Calculated properties

Crystal & Space group & Case & Theory & Result & measured \\
\hline
niobium manganese germanide Nb$_3$Mn$_2$Ge & I4$_1$/amd, No. 141 & j: 1.0, double counting: fixed, bands: r2scan, kelvin: 600 & r2SCAN+DMFT at 600 K with J = 1 eV and a fixed double counting, paramagnetic & DMFT gap in the paramagnetic phase 0.0 eV; largest screened local moment along one axis from paramagnetic DMFT 1.40 μ_B; maximum root-mean-square z component of the instantaneous local moment in DMFT 2.56 μ_B & - \\
ilmenite-type MnTiO$_3$ & - & u: 10.0, double counting: following, bands: pbesol, kelvin: 600 & PBEsol+DMFT at 600 K with U = 10 eV, paramagnetic & DMFT gap in the paramagnetic phase 4.16 eV; largest screened local moment along one axis from paramagnetic DMFT 4.86 μ_B; maximum root-mean-square z component of the instantaneous local moment in DMFT 4.88 μ_B & - \\
intermetallic MoMnRuIr$_5$ & Amm2, No. 38 & double counting: fixed, bands: r2scan, kelvin: 600 & r2SCAN+DMFT at 600 K with a fixed double counting, paramagnetic & DMFT gap in the paramagnetic phase 0.0 eV; long-time μ$_{loc}$ (DMFT) 1.49 μ_B; DMFT local moment μ$_{loc}$ (instantaneous) 2.54 μ_B & - \\
intermetallic Mn$_6$Fe$_7$ & I4/mmm, No. 139 & double counting: fixed, bands: pbesol, kelvin: 600 & PBEsol+DMFT at 600 K with a fixed double counting, paramagnetic & DMFT gap in the paramagnetic phase 0.0 eV; largest screened local moment along one axis from paramagnetic DMFT 3.09 μ_B; maximum root-mean-square z component of the instantaneous local moment in DMFT 3.40 μ_B & - \\
iridium vanadium oxide Ir$_3$V$_2$O$_{10}$ & P4$_2$/mnm, No. 136 & double counting: fixed, bands: r2scan, kelvin: 600 & r2SCAN+DMFT at 600 K with a fixed double counting, paramagnetic & DMFT gap in the paramagnetic phase 0.0 eV; largest screened local moment along one axis from paramagnetic DMFT 0.80 μ_B; maximum root-mean-square z component of the instantaneous local moment in DMFT 1.63 μ_B & - \\
manganese iron nitride MnFe$_4$N$_5$ & I-4m2, No. 119 & - & r2SCAN+DMFT at 600 K, paramagnetic & DMFT gap in the paramagnetic phase 0.0 eV & - \\
actinium ruthenium oxide AcRuO$_3$ & Pm-3m, No. 221 & double counting: following, kelvin: 600 & r2SCAN+DMFT at 600 K, paramagnetic & DMFT gap in the paramagnetic phase 0.0 eV; largest screened local moment along one axis from paramagnetic DMFT 0.43 μ_B; maximum root-mean-square z component of the instantaneous local moment in DMFT 1.32 μ_B & - \\
intermetallic NiRh$_4$In$_3$ & Im-3m, No. 229 & double counting: fixed, bands: r2scan, kelvin: 600 & r2SCAN+DMFT at 600 K with a fixed double counting, paramagnetic & DMFT gap in the paramagnetic phase 0.0 eV; largest screened local moment along one axis from paramagnetic DMFT 0.45 μ_B; maximum root-mean-square z component of the instantaneous local moment in DMFT 1.15 μ_B & - \\
Fe3Zn2 & R-3m & - & r2SCAN+DMFT at 600 K with a fixed double counting, paramagnetic & DMFT gap in the paramagnetic phase 0.0 eV; maximum root-mean-square z component of the instantaneous local moment in DMFT 2.14 μ_B; largest screened local moment along one axis from paramagnetic DMFT 1.40 μ_B & - \\
intermetallic TiCrSn$_4$ & P6$_2$22, No. 180 & double counting: fixed, bands: r2scan, kelvin: 600 & r2SCAN+DMFT at 600 K with a fixed double counting, paramagnetic & DMFT gap in the paramagnetic phase 0.0 eV; long-time μ$_{loc}$ (DMFT) 1.81 μ_B; DMFT local moment μ$_{loc}$ (instantaneous) 2.67 μ_B & - \\
chromium iron arsenide CrFe$_3$As$_4$ & Pm, No. 6 & - & r2SCAN+DMFT at 600 K with a fixed double counting, paramagnetic & DMFT gap in the paramagnetic phase 0.0 eV; DMFT local moment μ$_{loc}$ (instantaneous) 2.826 μ_B; long-time μ$_{loc}$ (DMFT) 2.27 μ_B & - \\
Ga2TiS4 & P-3m1 & double counting: fixed, bands: pbesol, kelvin: 600 & PBEsol+DMFT at 600 K with a fixed double counting, paramagnetic & DMFT gap in the paramagnetic phase 0.0 eV; mass renormalisation factor within DMFT 2.15; electronic specific heat coefficient γ per formula unit from dynamical mean-field theory 14.5 mJ/(mol K²); largest screened local moment along one axis from paramagnetic DMFT 0.97 μ_B; maximum root-mean-square z component of the instantaneous local moment in DMFT 1.79 μ_B & - \\
titanium manganese antimonide Ti$_6$MnSb & Pm-3, No. 200 & double counting: fixed, bands: pbesol, kelvin: 600 & PBEsol+DMFT at 600 K with a fixed double counting, paramagnetic & DMFT gap in the paramagnetic phase 0.0 eV; mass renormalisation factor within DMFT 1.64; electronic specific heat coefficient γ per formula unit from dynamical mean-field theory 59.7 mJ/(mol K²); largest screened local moment along one axis from paramagnetic DMFT 1.64 μ_B; maximum root-mean-square z component of the instantaneous local moment in DMFT 2.59 μ_B & - \\
Ta2Fe3Ge & P63/mmc & double counting: fixed, kelvin: 600 & r2SCAN+DMFT at 600 K with a fixed double counting, paramagnetic & DMFT gap in the paramagnetic phase 0.0 eV & - \\
intermetallic Nb$_4$CrMn$_2$Be$_6$ & R-3m, No. 166 & double counting: fixed, bands: r2scan, kelvin: 600 & r2SCAN+DMFT at 600 K with a fixed double counting, paramagnetic & DMFT gap in the paramagnetic phase 0.0 eV; largest screened local moment along one axis from paramagnetic DMFT 2.00 μ_B; maximum root-mean-square z component of the instantaneous local moment in DMFT 2.66 μ_B & - \\
Cs2V4O9 & I-42d & u: 7.8, double counting: following, bands: r2scan, kelvin: 600 & r2SCAN+DMFT at 600 K with U = 7.8 eV, paramagnetic & DMFT gap in the paramagnetic phase 1.4 eV; largest screened local moment along one axis from paramagnetic DMFT 0.99 μ_B; maximum root-mean-square z component of the instantaneous local moment in DMFT 1.58 μ_B & - \\
manganese iron boride MnFeB$_2$ & Amm2, No. 38 & j: 0.9, double counting: fixed, bands: pbesol, kelvin: 600 & PBEsol+DMFT at 600 K with J = 0.9 eV and a fixed double counting, paramagnetic & DMFT gap in the paramagnetic phase 0.0 eV; largest screened local moment along one axis from paramagnetic DMFT 2.00 μ_B; maximum root-mean-square z component of the instantaneous local moment in DMFT 2.68 μ_B & - \\
intermetallic Fe$_8$NiPt$_7$ & P4/mmm, No. 123 & double counting: fixed, kelvin: 600 & r2SCAN+DMFT at 600 K with a fixed double counting, paramagnetic & DMFT gap in the paramagnetic phase 0.0 eV & - \\
titanium manganese hydride TiMnH & R3, No. 146 & double counting: fixed, bands: r2scan, kelvin: 600 & r2SCAN+DMFT at 600 K with a fixed double counting, paramagnetic & DMFT gap in the paramagnetic phase 0.0 eV; largest screened local moment along one axis from paramagnetic DMFT 1.31 μ_B; maximum root-mean-square z component of the instantaneous local moment in DMFT 2.42 μ_B & - \\
Mn$_2$YSi$_2$ & #139 & j: 0.65, double counting: fixed, bands: pbesol, kelvin: 600 & PBEsol+DMFT at 600 K with J = 0.65 eV and a fixed double counting, paramagnetic & DMFT gap in the paramagnetic phase 0.0 eV; largest screened local moment along one axis from paramagnetic DMFT 1.76 μ_B; maximum root-mean-square z component of the instantaneous local moment in DMFT 2.49 μ_B & - \\
intermetallic Co$_4$NiIr$_5$ & Amm2, No. 38 & double counting: fixed, bands: pbesol, kelvin: 600 & PBEsol+DMFT at 600 K with a fixed double counting, paramagnetic & DMFT gap in the paramagnetic phase 0.0 eV; mass renormalisation factor within DMFT 1.79; electronic specific heat coefficient γ per formula unit from dynamical mean-field theory 75.3 mJ/(mol K²); largest screened local moment along one axis from paramagnetic DMFT 0.76 μ_B; maximum root-mean-square z component of the instantaneous local moment in DMFT 1.66 μ_B & - \\
zirconium titanium carbide ZrTiC & Imma, No. 74 & double counting: fixed, bands: r2scan, kelvin: 600 & r2SCAN+DMFT at 600 K with a fixed double counting, paramagnetic & DMFT gap in the paramagnetic phase 0.0 eV; mass renormalisation factor within DMFT 1.08; largest screened local moment along one axis from paramagnetic DMFT 0.06 μ_B; maximum root-mean-square z component of the instantaneous local moment in DMFT 1.54 μ_B & - \\
Co2PtCu2 & P4/mmm & - & r2SCAN+DMFT at 600 K with a fixed double counting, paramagnetic & DMFT gap in the paramagnetic phase 0.0 eV & - \\
Ti3CrCo4Si4 & P-62m & - & PBEsol+DMFT at 600 K with a fixed double counting, paramagnetic & DMFT gap in the paramagnetic phase 0.0 eV; DMFT local moment μ$_{loc}$ (instantaneous) 2.96 μ_B; long-time μ$_{loc}$ (DMFT) 2.42 μ_B & - \\
titanium aluminum carbide Ti$_8$AlC$_4$ & I4/m, No. 87 & - & r2SCAN+DMFT at 600 K with a fixed double counting, paramagnetic & DMFT gap in the paramagnetic phase 0.0 eV; mass renormalisation factor within DMFT 1.13; DMFT local moment μ$_{loc}$ (instantaneous) 1.561 μ_B & - \\
cobalt nitride Co$_2$N & P-4m2, No. 115 & double counting: fixed, bands: pbesol, kelvin: 600 & PBEsol+DMFT at 600 K with a fixed double counting, paramagnetic & DMFT gap in the paramagnetic phase 0.0 eV; mass renormalisation factor within DMFT 1.70; electronic specific heat coefficient γ per formula unit from dynamical mean-field theory 15.3 mJ/(mol K²); largest screened local moment along one axis from paramagnetic DMFT 0.43 μ_B; maximum root-mean-square z component of the instantaneous local moment in DMFT 1.57 μ_B & - \\
cobalt palladium germanide CoPdGe & P-62m, No. 189 & - & PBEsol+DMFT at 600 K with a fixed double counting, paramagnetic & DMFT gap in the paramagnetic phase 0.0 eV; mass renormalisation factor within DMFT 1.85; electronic specific heat coefficient γ per formula unit from dynamical mean-field theory 15.2 mJ/(mol K²); maximum root-mean-square z component of the instantaneous local moment in DMFT 1.45 μ_B; largest screened local moment along one axis from paramagnetic DMFT 0.59 μ_B & - \\
AcNi2Ge & R-3m & - & r2SCAN+DMFT at 600 K with a fixed double counting, paramagnetic & DMFT gap in the paramagnetic phase 0.0 eV; mass renormalisation factor within DMFT 1.20; electronic specific heat coefficient γ per formula unit from dynamical mean-field theory 5.5 mJ/(mol K²); maximum root-mean-square z component of the instantaneous local moment in DMFT 0.97 μ_B; largest screened local moment along one axis from paramagnetic DMFT 0.05 μ_B & - \\
niobium iron carbide Nb$_3$Fe$_3$C & Fd-3m, No. 227 & double counting: fixed, bands: pbesol, kelvin: 600 & PBEsol+DMFT at 600 K with a fixed double counting, paramagnetic & DMFT gap in the paramagnetic phase 0.0 eV; mass renormalisation factor within DMFT 1.80; electronic specific heat coefficient γ per formula unit from dynamical mean-field theory 29.1 mJ/(mol K²); largest screened local moment along one axis from paramagnetic DMFT 0.90 μ_B; maximum root-mean-square z component of the instantaneous local moment in DMFT 2.05 μ_B & - \\
lutetium cobalt carbide LuCoC & P4$_2$/mmc, No. 131 & double counting: fixed, bands: pbesol, kelvin: 600 & PBEsol+DMFT at 600 K with a fixed double counting, paramagnetic & DMFT gap in the paramagnetic phase 0.0 eV; mass renormalisation factor within DMFT 1.94; electronic specific heat coefficient γ per formula unit from dynamical mean-field theory 11.4 mJ/(mol K²); largest screened local moment along one axis from paramagnetic DMFT 0.54 μ_B; maximum root-mean-square z component of the instantaneous local moment in DMFT 1.52 μ_B & - \\
hexagonal Laves phase TaFe$_2$ & - & - & PBEsol+DMFT at 600 K with a fixed double counting, paramagnetic & DMFT gap in the paramagnetic phase 0.0 eV; mass renormalisation factor within DMFT 1.77; electronic specific heat coefficient γ per formula unit from dynamical mean-field theory 16.8 mJ/(mol K²); maximum root-mean-square z component of the instantaneous local moment in DMFT 1.96 μ_B; largest screened local moment along one axis from paramagnetic DMFT 0.71 μ_B & band gap = 0 eV (metallic, no gap) \\
vanadium tin antimonide V$_6$SnSb & Pm-3, No. 200 & - & PBEsol+DMFT at 600 K with a fixed double counting, paramagnetic & DMFT gap in the paramagnetic phase 0.0 eV; mass renormalisation factor within DMFT 1.30; electronic specific heat coefficient γ per formula unit from dynamical mean-field theory 24.2 mJ/(mol K²); maximum root-mean-square z component of the instantaneous local moment in DMFT 1.92 μ_B; largest screened local moment along one axis from paramagnetic DMFT 0.20 μ_B & - \\